Simulation summary

compound; symmetry; case; functional; remark; result; observed
Ca-Lu-Zn compound CaLuZn; I4mm, tetragonal; -; WC; -; average volume per atom 25 Å^3/atom; -
SrBi2O4 (strontium bismuth oxide); I4_1, tetragonal; -; r²SCAN; -; "electron Fröhlich parameter α_e 2.88; binding energy of the electron polaron 143 meV; hole Fröhlich parameter α_h 4.61; hole polaron stabilization energy 235 meV; averaged LO-phonon energy E_LO 47 meV"; -
zircon (ZrSiO4); -; nearest-neighbor P_{Si}–P_{Si} pair; r²SCAN; -; "pair binding energy for P_{Si}^+1 + P_{Si}^+1 -> (P_{Si}-P_{Si})^+2 (positive if bound) -0.24 eV; pair binding energy for P_{Si}^-1 + P_{Si}^+1 -> (P_{Si}-P_{Si})^0 (positive if bound) 0.24 eV; pair binding energy for P_{Si}^-1 + P_{Si}^-1 -> (P_{Si}-P_{Si})^-2 (positive if bound) -0.10 eV"; -
BiIn2GaS6 (bismuth indium gallium sulfide); P2_1/m, monoclinic; -; r2SCAN+rVV10; -; "maximum phonon frequency 414 cm⁻¹; zone-center wavenumber ν_LO of the highest longitudinal mode 414 cm⁻¹; phonon band centre 193 cm⁻¹; Debye temperature from the mean lattice vibrational frequency 371 K; width of the widest forbidden frequency range between phonon bands 27 cm⁻¹; vibrational zero-point energy 35.9 meV atom⁻¹"; -
SiSn; P-6m2; -; SCAN; -; theoretical lowest direct bandgap 0.384 eV; -
hexagonal WO3; P6/mmm, hexagonal; -; HSE; -; "theoretical largest gap near E_F 1.722 eV; theoretical energy gap between occupied and unoccupied states 1.722 eV"; WO3 (P6/mmm): band gap 2.81 eV (nanostructure, UV-vis diffuse reflectance)
O12 Si5 Tl4; C2/c, monoclinic; -; r²SCAN; -; E_f -2.4 eV per atom; -
Gd2Mo2O7 (gadolinium molybdenum oxide); I4_1/a, tetragonal; -; r2SCAN+U; -; "saturation magnetisation μ_0M_s 1.50 T; energy of the lowest non-ferromagnetic order relative to the ferromagnetic state 1 meV per magnetic atom"; Gd2Mo2O7 (cubic pyrochlore, Fd-3m): saturation moment per atom 1.436 μB (powder, 2.5 K, magnetisation)
Ag2 La2 O2 Se1 Te1; P4mm, tetragonal; Mg_{La} center, Wyck. 1b, frac. coords. 0.5 0.5 0.6; HSE; -; "(0/-1) CTL above the VBM 0.03 eV; (0/-1) CTL below the CBM 2.02 eV"; -
Sc6BiSb2Se3; C2/m; -; PET-MAD-S 1.6 (machine-learned potential); -; K_0 67 GPa; -
Rb2NaCeF8; I-4m2; -; r²SCAN; -; saturation magnetisation μ_0M_s 0.055 T; -
Cs1 O12 P3 Th2; C2/c, monoclinic; -; r²SCAN; -; "number of electrons in occupied 5p states per Cs atom 6.0; occupied Cs 5p band center relative to the valence band maximum -5.21 eV; number of electrons in occupied 6d states per Th atom 1.3; occupied Th 6d band center relative to the valence band maximum -3.73 eV; number of electrons in occupied 5f states per Th atom 0.5; occupied Th 5f band center relative to the valence band maximum -2.39 eV"; -
Mn6AlGe (manganese aluminum germanide); P4/mmm, tetragonal; (113) face; r²SCAN; -; surface energy per unit area 1.7 J/m²; -
Cr1 Nb1 Ta1 Ti1 W4; R-3m, rhombohedral; 100% unlike-species pairs, R-3m ordering; GGA-PBEsol; -; K_0 248 GPa; -
double perovskite Cs2NaScCl6; Fm-3m; -; PET-OMat-S (machine-learned potential); -; "G_H 10.68 GPa; aggregate Young's modulus Y (VRH) 26.85 GPa; elastic modulus C11 33.52 GPa; elastic modulus C12 10.84 GPa; elastic modulus C44 10.27 GPa; ν_H 0.257"; -
Y-Zr-Co compound YZrCo; P2_1/m, monoclinic; -; r²SCAN; -; average volume per atom 22 Å^3/atom; -
Sr-Ag-Bi compound Sr2AgBi; Fm-3m, cubic; -; AM05; doubtful: it includes the strain energy of another functional's geometry; total energy with respect to the P4/mmm structure (form 1) -101.0 meV atom⁻¹; -
ScZr4Se8 (scandium zirconium selenide); R-3m, rhombohedral; -; r²SCAN; -; K_0 57 GPa; -
K2Zn2MnTe4; C2/m; -; r2SCAN+rVV10; -; "mean Bader effective charge Q_B of K 0.80 e; mean Bader effective charge Q_B of Zn 0.58 e; mean Bader effective charge Q_B of Mn 1.04 e; mean Bader effective charge Q_B of Te -0.95 e"; -
As1 Au3 S1 Se3; Cm, monoclinic; -; GGA-PBEsol; -; "density 8.020 g/cm³; mean NN distance 2.435 angstrom; lattice constant a 8.174 angstrom; length of lattice vector b 8.231 angstrom; c-axis length 7.025 angstrom; lattice angle β of the conventional cell 125.0 deg"; -
N; Immm, orthorhombic; -; HSE06+D3; -; CBM effective mass 2.14 mₑ; -
LaSc15In16S48 (lanthanum scandium indium sulfide); P1, triclinic; -; HSE06+D3; -; average volume per atom 23 Å^3/atom; -
Ba-In-Sn compound Ba2InSn2; C2/m, monoclinic; -; r²SCAN; metallic, and in good metals electrons carry most of the heat; "B/G 1.64; v_l 3.15 km/s; v_t 1.83 km/s; average speed of sound 2.03 km/s; Debye temperature 183 K; glass limit of κ_lat 0.35 W m⁻¹ K⁻¹"; -
Pd-Pt-Au-In compound PdPtAuIn; Pmmm, orthorhombic; -; r²SCAN; -; "number of electrons in occupied 5s states per In atom 1.2; band center ε_5s − E_F of occupied In states -6.10 eV; number of electrons in occupied 5p states per In atom 2.0; band center ε_5p − E_F of occupied In states -4.51 eV"; -